First-principles data

r2SCAN+rVV10 gives C22H16N6O10Zn [No. 2] a volume per atom of 9.8 Å3/atom.

r2SCAN meta-GGA predicts that low-temperature lithium arsenate (absolute temperature 300 K) has a lattice thermal conductivity (κl) along [100] of 16 W/(m K), a b-axis lattice thermal conductivity of 12 W/(m K) and a lattice thermal conductivity along the c axis of 19 W/(m K).

r2SCAN meta-GGA predicts that Nb2WCr [No. 123] has a Bader partial charge averaged over Nb sites of 0.53 e, a Bader partial charge averaged over W sites of -0.78 e and a Bader partial charge averaged over Cr sites of -0.27 e.

r2SCAN+rVV10 gives I4/mmm In(101) on P3121 IrGe4(10-11) a work of separation per unit area of 1.45 J/m², a minimum atom–atom distance between film and substrate of 2.82 Å and a Φ(In) − Φ(IrGe4) of -0.677 eV.

r2SCAN+SOC gives p-type transport in GeF3 [No. 225] a thermopower at 600 K for a doping level of 1e+18 cm⁻³ of 766 uV/K, a thermopower at 600 K for a doping level of 1e+19 cm⁻³ of 567 uV/K, a thermopower at 600 K for a doping level of 1e+20 cm⁻³ of 368 uV/K and a thermopower at 600 K for a doping level of 1e+21 cm⁻³ of 167 uV/K.

r2SCAN meta-GGA gives ordered Sn0.5Ge0.5S2 [No. 17] (superlattice, 2/2 stacking) a volume per atom of 26.3 Å3/atom.

r2SCAN meta-GGA gives V6MnAl [No. 38] a saturation magnetization of 0.023 T and a P(EF) of -8 %.

r2SCAN meta-GGA predicts that TlBa2YCu2O7 [No. 123] has an in-plane (ab) hole effective mass of 0.37 m_e.

r2SCAN+rVV10 predicts that Si(110) on OsSi(110) has a work of separation per unit area of 3.12 J/m², a minimum atom–atom distance between film and substrate of 2.27 Å and an interface dipole of -0.453 eV.

r2SCAN meta-GGA gives ScGa3Al3N7 [No. 8] (-4.5% axial strain in the [010] direction) an electron band mass of 0.31 m_e.

PBEsol against the same structure relaxed again predicts that willemite-II silicon nitride (compare: structure) has a PBEsol energy above the lower-energy polymorph reported for this attempt of 84 meV/atom.

SCAN+rVV10 predicts that wurtzite gallium phosphide [No. 186] (pressurized to 6 GPa) has a volume per atom of 18.9 Å3/atom. When GaP (F-43m) at ambient pressure is measured, the volume is 20.24 Å³/atom (diffraction).

DFT (PBEsol) gives Hf3Tc2Pd [No. 123] a net spin moment of 0.00 μ_B/atom.

r2SCAN+SOC gives Y2SnTe4 [No. 12] (remark: The undoped crystal's own electrons and holes change the coefficient by 10 μV/K or more up to 10¹⁸ per cm³ at 600 K and up to 10¹⁹ at 900 K, and the second set's often at heavier doping and lower temperature too. Those values, of which some even have their sign reversed, hang on the gap, and on giving electrons and holes the same relaxation time. r2SCAN usually makes a gap too narrow. HSE06 gives these bands a gap of 0.77 eV) an intrinsic carrier concentration at 300 K of 3.6e+14 per cm³, an intrinsic carrier concentration at 600 K of 2.6e+17 per cm³ and an intrinsic carrier concentration at 900 K of 3.2e+18 per cm³.

r2SCAN meta-GGA predicts that LiTl(BF4)2 [R-3] has an in-plane (ab) hole effective mass of 4.1 m_e.

r2SCAN+rVV10 predicts that La4Au3Sb8 [P-4m2] has a closest Au–Sb contact distance of 2.70 Å, a closest Sb–Sb contact distance of 3.15 Å and a closest La–Sb contact distance of 3.28 Å.

r2SCAN meta-GGA predicts that PdPtGe [No. 189] has a N(EF) with SOC of 0.19 per eV per atom.

r2SCAN+U gives Ba2Mn(HPO4)2(H2PO4)2 [No. 14] a Weiss temperature of -1.6 K.

r2SCAN with HSE06 band edges gives an Al self-interstitial in CuAu-ordered copper aluminum disulfide (in the growth limit that most favours this defect) an E_f(q = -3, EF = E_VBM) of 13.70 eV.

r2SCAN meta-GGA predicts that InS2BrO8 [No. 12] has a closest S–O contact distance of 1.46 Å, a closest Br–O contact distance of 2.06 Å and a closest In–O contact distance of 2.11 Å.

r2SCAN meta-GGA predicts that the (111) surface of triiron silicide [No. 225] (Fe-terminated, with Fe and Si beneath) has a vacuum work function of 4.27 eV.

r2SCAN meta-GGA gives BiInO4 [No. 13] a ΔE(VB1–VB2) of 0.02 eV.

r2SCAN with HSE06 band edges predicts that LaRh2 on a diamond(110) substrate (remark: this method failed its lab check) has a Schottky barrier to the conduction band of 4.21 eV and a Schottky barrier to the valence band of 1.09 eV.

PET-MAD-S 1.6 (machine-learned potential) gives ordered AlAs0.5Sb0.5 [No. 160] (-1% axial strain in the [11-20] direction) a volume per atom of 26.0 Å3/atom.